Ca3In2As4 in C2/m by SOGGA -> average volume per atom 24.4 Å3/atom
monoclinic VPtGe in P21/m, No. 11 by r2SCAN meta-GGA (remark: The state that began with all its spins parallel has lost its moments, and lies 104 meV per spin above this order in r2SCAN, which is far less than parallel spins do in the model. So its spins don't follow the model, and none of these values can be relied on) -> AFM ordering temperature (T_N) 902 K, mean-field critical temperature 1530 K, θ_CW -1380 K, magnon energy bandwidth 620 meV, largest spin-wave velocity 190 km/s, minimum spin-wave velocity 58 km/s
ZrWN2 in C2/m, (31-1) surface by r2SCAN meta-GGA -> work function 3.62 eV
I41md NbAs(001) on P4/mmm TaRu(101) by r2SCAN+rVV10 -> shortest interatomic distance across the interface 2.64 Å
Cd2AgZn in P4mm, on the lattice of Au2AgZn by HSE06 hybrid DFT -> computed E_gap 0.00 eV
orthorhombic CaCu in Pnma, No. 62 by r2SCAN meta-GGA -> occupation n_3d per Cu atom 9.9, centroid of the occupied Cu 3d PDOS (E_F = 0) -3.03 eV
Ba2IrCuAl4 in Amm2 by DFT-LDA -> computed E_gap 0.00 eV
orthorhombic ordered Mg0.5Zn0.5Se in Pna21, No. 33, (110) slab, 10.7-Å-thick slab by DFT (PBEsol) -> surface ionisation energy 5.70 eV
Sr2LaRuO6 in P21/c by r2SCAN meta-GGA -> 44 component of the elastic stiffness tensor in Voigt notation 53.0 GPa, 55 component of the elastic stiffness tensor in Voigt notation 41.3 GPa, 66 component of the elastic stiffness tensor in Voigt notation 72.4 GPa, 15 component of the elastic stiffness tensor in Voigt notation -4.7 GPa, 25 component of the elastic stiffness tensor in Voigt notation 11.6 GPa, 35 component of the elastic stiffness tensor in Voigt notation -10.8 GPa
ScTaO4 in I-4m2 by DFT-LDA -> ε(0) 26.3
monoclinic NaGaCl3Br in Cm, No. 8, ε_[010] = -2.4%, uniaxial by DFT (PBEsol) (remark: doubtful) -> hole conductivity effective mass (directional harmonic mean) 1.894 mₑ
monoclinic yttrium monocarbide in C2/m, No. 12 by r2SCAN+rVV10 -> number of electrons per f.u. not assigned to any atom 0.05
rhombohedral LaRh6Ga12 in R-3m, No. 166 by r2SCAN meta-GGA -> d_NN(Rh–Ga) 2.48 Å, d_NN(La–Ga) 3.26 Å
Rb4CuSi2O7 in P-1 by r2SCAN+U -> average volume per atom 18.5 Å3/atom
orthorhombic TiVSi in Pnma, No. 62 by r2SCAN meta-GGA -> occupation n_3d per Ti atom 3.0, centroid of the occupied Ti 3d PDOS (E_F = 0) -1.53 eV, occupation n_3d per V atom 4.0, centroid of the occupied V 3d PDOS (E_F = 0) -1.39 eV, occupation n_3p per Si atom 3.1, centroid of the occupied Si 3p PDOS (E_F = 0) -3.04 eV
amorphous Al0.37Sn0.36Zn0.27O1.55 by r2SCAN+rVV10 (remark: a learned potential made the glass) -> volumetric mass density 5.252 g cm⁻³, Young's modulus E 131.966 GPa, cation coordination number (mean) 4.983, average distance between bonded atoms 1.962 Å, formation energy per atom (E_form) -2.252 eV/atom
ZnPbBi2 in P4/mmm by DFT (PBEsol) -> DOS near E_F (about ±0.4 eV) 0.529 states/eV per atom
In2O3 in C2/m, at 15 GPa by PBEsol+D3(BJ) -> conduction-band effective mass 0.15 mₑ [experiment: In2O3 (Ia-3) at ambient pressure: electron mass = 0.3 m_e (crystalline)]
cubic Co4RhPd in F-43m, No. 216 by r2SCAN meta-GGA -> ΔE_f 0.00 eV/atom
MgZn2-type ThTc2 by r2SCAN meta-GGA -> energy below which phonons contribute half of the electrical resistivity at 77 K 8.5 meV
MnFe5Ni6 in Cmmm by r2SCAN meta-GGA -> occupation n_3d per Mn atom 5.7, centroid of the occupied Mn 3d PDOS (E_F = 0) -2.51 eV, occupation n_3d per Fe atom 6.7, centroid of the occupied Fe 3d PDOS (E_F = 0) -3.05 eV, occupation n_3d per Ni atom 8.8, centroid of the occupied Ni 3d PDOS (E_F = 0) -2.35 eV
1T-tin disulfide, pressure: 4.5 GPa by rev-vdW-DF2 (remark: without LO-TO splitting) -> highest-frequency Γ mode without LO–TO splitting 335 cm⁻¹ [experiment: SnS2 (P-3m1) at ambient pressure: highest zone-centre phonon = 339 cm⁻¹ (single crystal, room-temperature far-infrared reflectivity)]
hexagonal Hf2Mn3Ge in P63/mmc, No. 194 by r2SCAN meta-GGA -> average energy of a set of vacancies 2.45 eV
orthorhombic LaMg2Ni in Cmcm, No. 63 by r2SCAN meta-GGA -> imaginary part of the interband dielectric function at 0.5 eV 61, imaginary part of the interband dielectric function at 0.75 eV 44, imaginary part of the interband dielectric function at 1 eV 30, imaginary part of the interband dielectric function at 1.25 eV 24, imaginary part of the interband dielectric function at 1.5 eV 26, imaginary part of the interband dielectric function at 2 eV 25
monoclinic ordered CuInSe1.5S0.5 in C2, No. 5 by r2SCANh -> ΔE_f -0.63 eV/atom
monoclinic BaIr4S8 in C2/m, No. 12, holes in the valence band by r2SCAN+SOC (remark: The undoped crystal's own electrons and holes change the coefficient by 10 μV/K or more up to 10¹⁹ per cm³ at 900 K, and the second set's often at heavier doping and lower temperature too. Those values hang on the gap, and on giving electrons and holes the same relaxation time. r2SCAN usually makes a gap too narrow. HSE06 gives these bands a gap of 1.61 eV) -> largest ratio of power factor to scattering time at 300 K 9.2 ×10¹⁰ W/(m K² s), largest ratio of power factor to scattering time at 600 K 13 ×10¹⁰ W/(m K² s), largest ratio of power factor to scattering time at 900 K 18 ×10¹⁰ W/(m K² s)
trigonal RhTeBr in P3m1, No. 156, ultrathin sheet, N = 2 layers by HSE06+D3(BJ) -> computed E_gap 1.49 eV
orthorhombic MnAu5Ga in Cmcm, No. 63 by r2SCAN meta-GGA -> DOS at E_F with SOC 0.31 per eV per atom
tetragonal Pt6ZnBi in P4/mmm, No. 123 by r2SCAN meta-GGA -> mean ε2 over 800–2500 nm (interband only, no Drude term) 35
tetragonal tungsten(VI) oxide in P4/nmm, No. 129 by QSGW -> computed E_gap 2.36 eV [experiment: WO3 (phase not stated): band gap = 2.8 eV (indirect, approximate)]
cubic Sr6HfO8 in Fm-3m, No. 225 by MACE-MPA-0 (machine-learned potential) -> average volume per atom 17.7 Å3/atom
orthorhombic barium germanate in P212121, No. 19, substitutional Cl impurity at the O site, under growth conditions most conducive to the defect, on the 4a site at (0.24, 0.62, 0.68) by r2SCAN with HSE06 band edges -> energy of formation for net charge +1 with the electron chemical potential at the VBM -1.47 eV, energy of formation for net charge 0 with the electron chemical potential at the VBM 2.34 eV, energy of formation for net charge -1 with the electron chemical potential at the VBM 5.56 eV